Calculated properties

Formula, Symmetry, Functional, Result, experiment
half-Heusler titanium nickel tin, "F-43m, no. 216", DFT (PBEsol), isotropic shear modulus μ (Hill approximation) 73.82 GPa; VRH-averaged elastic modulus E 187.9 GPa; C11 243.7 GPa; C12 85.05 GPa; C44 70.36 GPa, "shear modulus 67.5 GPa (half-Heusler, isotropic polycrystal, printed as c44, RUS), Young's modulus 171.6 GPa"
rhombohedral BiCl₆CuLi₂, "R3, no. 146", r²SCAN+rVV10, wavenumber of the lowest optical phonon at the Γ point 60 cm^-1; highest zone-centre vibrational frequency including the LO shift 327 cm^-1, -